Simulation summary

Mn3RhAl4 (Im-3m, #229) by r2SCAN meta-GGA -> volumetric mass density 5.67 g/cc, atomization energy per atom 4.16 eV atom⁻¹, density of states at the Fermi energy 0.453 per eV per atom
CsRbPtAs2 (I4/m) by r2SCAN meta-GGA -> total magnetic moment per atom 0.0 μB/atom
CaB2C4 (Amm2, #38) by r2SCAN meta-GGA -> fully quasi-harmonic mean linear thermal expansivity at room temperature computed with r2SCAN 4.3 ×10⁻⁶ K⁻¹, degree of cancellation of the positive CTE contribution by negative thermal expansion (NTE) modes at room temperature, calculated with r2SCAN 0.0 %
Li6CuSi2 (P-3m1) by r2SCAN meta-GGA -> total magnetic moment per atom 0.0 μB/atom
Li3LuF6 (R3, #146), gap: HSE06, wavelength: 589, thickness: 500 by r2SCAN+rVV10 with independent particles and HSE06's gap -> high-frequency dielectric constant ε∞ in the independent-particle approximation 2.11
BaAc2O4 (I-42d, #122) by r2SCAN meta-GGA -> total magnetic moment per atom 0.0 μB/atom
CoIrBe2 (Fm-3m, #225) by r2SCAN meta-GGA -> volumetric mass density 11.33 g/cc, atomization energy per atom 5.28 eV atom⁻¹
SnSb (I4mm) by r2SCAN meta-GGA -> room-temperature resistivity 11 μΩ-cm; vs experiment: SnSb (phase not stated): resistivity = 28.4 μΩ cm (298 K)
ZnSnAs2P12 (Pnma, #62) by r2SCAN meta-GGA -> volumetric mass density 3.37 g/cc, formation energy with respect to competing phases 13 meV/atom, atomization energy per atom 3.27 eV atom⁻¹
Y6RuGa (P2_1/m, #11) by r2SCAN meta-GGA -> total magnetic moment per atom 0.1 μB/atom
Ga2Se3 (R-3c, #167) by PET-OMAD-S (machine-learned potential) (remark: without LO-TO splitting) -> maximum zone-center phonon frequency (no LO-TO splitting) 218 1/cm
BaIrSb (P2_13, #198) by r2SCAN meta-GGA -> volumetric mass density 8.52 g/cc, formation energy with respect to competing phases 55 meV/atom, atomization energy per atom 4.68 eV atom⁻¹, density of states at the Fermi energy 0.23 per eV per atom
KGa2I3Br4 (P1, #1) by r2SCAN+rVV10 -> total magnetic moment per atom 0.0 μB/atom
Sb2SSeTe, sheet, +1.5% biaxial strain in its plane by DFT (PBE) (remark: doubtful) -> E_vac − E_VBM 5.1 eV
RbRhHg4 (P4/mmm, #123) by r2SCAN meta-GGA -> total magnetic moment per atom 0.0 μB/atom
Tl2Sn3Se4 (Cm, #8) by r2SCAN meta-GGA -> average volume per atom 29 Å3/atom
antiperovskite Sc3InN (Pm-3m) by r2SCAN+rVV10 -> volumetric mass density 4.99 g/cc, formation energy with respect to competing phases -115 meV/atom, atomization energy per atom 5.33 eV atom⁻¹, density of states at the Fermi energy 0.47 per eV per atom
B2 ScAg (Pm-3m) by PBE+SOC -> density of states N(E) averaged over approximately EF ± 0.2 eV 0.838 states/eV per atom, average Fermi velocity 4.378 10⁵ m/s
PtTeS (P3m1, #156), orbitals: Pt S Te by r2SCAN+D4 -> Te p-orbital character of the VBM in the freestanding monolayer 24 %, Pt s contribution to the monolayer conduction band minimum 0.0 %, Pt d character at the conduction band minimum of the free-standing monolayer 30 %, S s contribution to the monolayer conduction band minimum 3 %, S p contribution to the monolayer conduction band minimum 30 %, Te s contribution to the monolayer conduction band minimum 0.0 %
SnSi3 (Fmm2, #42), biaxially strained by +1% in the (001) plane, cell otherwise fixed by optB88-vdW -> ΔE vs. the undeformed cell 2.296 meV/atom, mean biaxial stress (tension positive) 1.445 GPa
WReS3Te (P2_1/m, #11), ultrathin sheet, 1L nanosheet by r2SCAN+rVV10 -> energy of cleavage 0.4 J m⁻²
Zn2SeTe (P-4m2, #115), +3% axial strain in the [001] direction by PET-MAD-S 1.6 (machine-learned potential) -> average volume per atom 26 Å3/atom
cubic BN, external pressure of 6 GPa by GFN1-xTB (tight binding) -> average volume per atom 6 Å3/atom; vs experiment: BN (F-43m) at ambient pressure: volume = 5.91 Å³/atom (diffraction)
Te2O5 (P2_1, #4) by r2SCAN meta-GGA -> volumetric mass density 5.58 g/cc, formation energy with respect to competing phases -7 meV/atom, atomization energy per atom 3.68 eV atom⁻¹; vs experiment: density = 5.69 g/cm³